Calculated properties

Crystal & Space group & Functional & Result & measured \\
\hline
rhombohedral SrCa3Al8 & R3m, No. 160 & r2SCAN meta-GGA & energy above hull 11 meV/atom; cohesive energy 3.40 eV/atom; states at Fermi level 0.43 per eV per atom; unenhanced Sommerfeld coefficient 12.1 mJ/(mol K²); density 2.69 g/cm³ & - \\
monoclinic SrNi3Zn9 & C2/m, No. 12 & r2SCAN meta-GGA & energy above hull 44 meV/atom; cohesive energy 2.44 eV/atom; states at Fermi level 0.38 per eV per atom; unenhanced Sommerfeld coefficient 11.6 mJ/(mol K²); density 7.44 g/cm³ & - \\
orthorhombic Ba3Ag4As4 & Immm, No. 71 & r²SCAN+rVV10 & energy above hull 33 meV/atom; cohesive energy 3.63 eV/atom; states at Fermi level 0.12 per eV per atom; unenhanced Sommerfeld coefficient 3.1 mJ/(mol K²); density 7.07 g/cm³ & - \\
rhombohedral Ba2Pd6GaB & R-3m, No. 166 & r2SCAN meta-GGA & energy above hull 36 meV/atom; cohesive energy 4.36 eV/atom; states at Fermi level 0.42 per eV per atom; unenhanced Sommerfeld coefficient 10.0 mJ/(mol K²); density 8.46 g/cm³ & - \\
hexagonal YNiAs & P-6m2, No. 187 & r2SCAN meta-GGA & energy above hull 44 meV/atom; cohesive energy 5.05 eV/atom; states at Fermi level 0.48 per eV per atom; unenhanced Sommerfeld coefficient 3.39 mJ/(mol K²); density 6.75 g/cm³ & - \\
Sr2ZnAl & P21/m & r2SCAN meta-GGA & energy above hull 25 meV/atom; cohesive energy 2.37 eV/atom; states at Fermi level 0.54 per eV per atom; unenhanced Sommerfeld coefficient 5.08 mJ/(mol K²); density 3.43 g/cm³ & - \\
hexagonal Zr3Pd2In3 & P-62m, No. 189 & r2SCAN meta-GGA & energy above hull 32 meV/atom; cohesive energy 4.65 eV/atom; states at Fermi level 0.70 per eV per atom; unenhanced Sommerfeld coefficient 13.20 mJ/(mol K²); density 8.43 g/cm³ & - \\
orthorhombic Nb3GaSi & Cmmm, No. 65 & r2SCAN meta-GGA & energy above hull 2 meV/atom; cohesive energy 5.97 eV/atom; states at Fermi level 0.35 per eV per atom; unenhanced Sommerfeld coefficient 4.15 mJ/(mol K²); density 7.67 g/cm³ & - \\
rhombohedral LaRh4O8 & R-3m, No. 166 & r2SCAN meta-GGA & energy above hull 60 meV/atom; cohesive energy 5.15 eV/atom; states at Fermi level 0.12 per eV per atom; unenhanced Sommerfeld coefficient 3.8 mJ/(mol K²); density 6.32 g/cm³ & - \\
tetragonal Y2TiPt3Al4 & P-4m2, No. 115 & r2SCAN meta-GGA & energy above hull 108 meV/atom; cohesive energy 5.43 eV/atom; states at Fermi level 0.68 per eV per atom; unenhanced Sommerfeld coefficient 16.1 mJ/(mol K²); density 8.18 g/cm³; formation energy with spin-orbit coupling -0.993 eV/atom & - \\
orthorhombic La4CBiSb & Cmcm, No. 63 & r²SCAN+rVV10 & energy above hull 52 meV/atom; cohesive energy 5.16 eV/atom; states at Fermi level 0.55 per eV per atom; unenhanced Sommerfeld coefficient 9.03 mJ/(mol K²); density 6.90 g/cm³; formation energy with spin-orbit coupling -0.874 eV/atom & - \\
hexagonal ScRh6Ge4 & P-6m2, No. 187 & r2SCAN meta-GGA & energy above hull 0.0 meV/atom; cohesive energy 5.46 eV/atom; states at Fermi level 0.36 per eV per atom; unenhanced Sommerfeld coefficient 9.2 mJ/(mol K²); density 9.55 g/cm³ & - \\
Sr2Au6InGa & C2/m & r2SCAN meta-GGA & energy above hull 90 meV/atom; cohesive energy 3.46 eV/atom; states at Fermi level 0.39 per eV per atom; unenhanced Sommerfeld coefficient 9.1 mJ/(mol K²); density 10.61 g/cm³; formation energy with spin-orbit coupling -0.523 eV/atom & - \\
GdCu2Ge2 & I4/mmm & r2SCAN meta-GGA & energy above hull 0.0 meV/atom; cohesive energy 4.46 eV/atom; states at Fermi level 0.23 per eV per atom; unenhanced Sommerfeld coefficient 2.75 mJ/(mol K²); density 8.45 g/cm³ & - \\
tetragonal V3Mn4Fe & P4/mmm, No. 123 & r2SCAN meta-GGA & energy above hull 60 meV/atom; cohesive energy 4.07 eV/atom; states at Fermi level 0.67 per eV per atom; unenhanced Sommerfeld coefficient 12.64 mJ/(mol K²); density 6.81 g/cm³ & - \\
cubic BaCaMgAl & F-43m, No. 216 & r2SCAN meta-GGA & energy above hull 102 meV/atom; cohesive energy 2.44 eV/atom; states at Fermi level 0.77 per eV per atom; unenhanced Sommerfeld coefficient 7.28 mJ/(mol K²); density 2.87 g/cm³ & - \\
orthorhombic Zr3Fe4Sn4 & Pnma, No. 62 & r2SCAN meta-GGA & energy above hull 61 meV/atom; cohesive energy 4.71 eV/atom; states at Fermi level 0.46 per eV per atom; unenhanced Sommerfeld coefficient 12.1 mJ/(mol K²); density 8.11 g/cm³; formation energy with spin-orbit coupling -0.275 eV/atom & - \\
Hf4AgIn & Cmmm & r2SCAN meta-GGA & energy above hull 26 meV/atom; cohesive energy 5.26 eV/atom; states at Fermi level 0.68 per eV per atom; unenhanced Sommerfeld coefficient 9.60 mJ/(mol K²); density 12.25 g/cm³; formation energy with spin-orbit coupling -0.135 eV/atom & - \\
tetragonal La4Rh3Bi8 & P-4m2, No. 115 & r²SCAN+rVV10 & energy above hull 50 meV/atom; cohesive energy 4.40 eV/atom; states at Fermi level 0.71 per eV per atom; unenhanced Sommerfeld coefficient 25.2 mJ/(mol K²); density 9.96 g/cm³; formation energy with spin-orbit coupling -0.732 eV/atom & - \\
orthorhombic CuInGa2 & Cmcm, No. 63 & r2SCAN meta-GGA & energy above hull 95 meV/atom; cohesive energy 2.97 eV/atom; states at Fermi level 0.37 per eV per atom; unenhanced Sommerfeld coefficient 3.52 mJ/(mol K²); density 7.52 g/cm³ & - \\
tetragonal TiTa3Mo2 & P4/mmm, No. 123 & r2SCAN meta-GGA & energy above hull 42 meV/atom; cohesive energy 6.74 eV/atom; states at Fermi level 1.04 per eV per atom; unenhanced Sommerfeld coefficient 14.64 mJ/(mol K²); density 12.77 g/cm³; formation energy with spin-orbit coupling -0.117 eV/atom & - \\
monoclinic YMg9Cu3 & C2/m, No. 12 & r2SCAN meta-GGA & energy above hull 38 meV/atom; cohesive energy 2.46 eV/atom; states at Fermi level 0.53 per eV per atom; unenhanced Sommerfeld coefficient 16.4 mJ/(mol K²); density 3.24 g/cm³ & - \\
hexagonal BaGe3 & P6_3/mmc, No. 194 & r2SCAN meta-GGA & energy above hull 83 meV/atom; cohesive energy 3.81 eV/atom; states at Fermi level 0.34 per eV per atom; unenhanced Sommerfeld coefficient 3.20 mJ/(mol K²); density 5.66 g/cm³ & BaGe3 (I4/mmm): Sommerfeld coefficient = 6.32 mJ/(mol K²) (from the heat capacity, on a polycrystal) \\
tetragonal CuAu6Sn & P4/mmm, No. 123 & r2SCAN meta-GGA & energy above hull 67 meV/atom; cohesive energy 3.44 eV/atom; states at Fermi level 0.34 per eV per atom; unenhanced Sommerfeld coefficient 6.40 mJ/(mol K²); density 16.13 g/cm³; formation energy with spin-orbit coupling 0.019 eV/atom & - \\
trigonal Ca2MgGa6 & P-3m1, No. 164 & r2SCAN meta-GGA & energy above hull 70 meV/atom; cohesive energy 2.94 eV/atom; states at Fermi level 0.32 per eV per atom; unenhanced Sommerfeld coefficient 6.75 mJ/(mol K²); density 4.74 g/cm³ & - \\
orthorhombic Ti2PtSi2 & Immm, No. 71 & r2SCAN meta-GGA & energy above hull 83 meV/atom; cohesive energy 5.75 eV/atom; states at Fermi level 0.65 per eV per atom; unenhanced Sommerfeld coefficient 7.70 mJ/(mol K²); density 7.71 g/cm³; formation energy with spin-orbit coupling -0.873 eV/atom & - \\
rhombohedral Li4Mn3HfS8 & R-3m, No. 166 & r2SCAN meta-GGA & energy above hull 28 meV/atom; cohesive energy 4.22 eV/atom; states at Fermi level 0.32 per eV per atom; unenhanced Sommerfeld coefficient 12.0 mJ/(mol K²); density 3.83 g/cm³; formation energy with spin-orbit coupling -1.346 eV/atom & - \\
monoclinic SrMnAl11 & C2/m, No. 12 & r2SCAN meta-GGA & energy above hull 41 meV/atom; cohesive energy 3.56 eV/atom; states at Fermi level 0.39 per eV per atom; unenhanced Sommerfeld coefficient 11.8 mJ/(mol K²); density 3.21 g/cm³ & - \\
monoclinic CaRhGe & P2_1/c, No. 14 & r2SCAN meta-GGA & energy above hull 36 meV/atom; cohesive energy 4.60 eV/atom; states at Fermi level 0.32 per eV per atom; unenhanced Sommerfeld coefficient 2.28 mJ/(mol K²); density 5.99 g/cm³ & - \\
orthorhombic ZrAlGe & Cmcm, No. 63 & r2SCAN meta-GGA & energy above hull 78 meV/atom; cohesive energy 4.95 eV/atom; states at Fermi level 0.43 per eV per atom; unenhanced Sommerfeld coefficient 3.03 mJ/(mol K²); density 5.78 g/cm³ & - \\
Rb2Ce2DyS6 & C2/m & r²SCAN+rVV10 & energy above hull 28 meV/atom; states at Fermi level 0.95 per eV per atom; unenhanced Sommerfeld coefficient 24.5 mJ/(mol K²); density 4.00 g/cm³; net moment without the 4f moments of Dy 1 μB per formula unit & - \\
cubic BaCoZn3 & Pm-3m, No. 221 & r2SCAN meta-GGA & energy above hull 132 meV/atom; cohesive energy 2.30 eV/atom; states at Fermi level 0.55 per eV per atom; unenhanced Sommerfeld coefficient 6.50 mJ/(mol K²); density 6.18 g/cm³ & - \\